Calculated properties

| crystal | symmetry | case | expt. | method | net spin moment [Bohr magnetons per atom] |
|---|---|---|---|---|---|
| Fe-Ni compound Fe3Ni7 | C2/m | +4.5% biaxial strain in the (001) plane | unstrained Fe0.3Ni0.7 (alloy, Fm-3m): saturation moment per atom = 1.26 μB (magnetisation) | r2SCAN | 1.5 |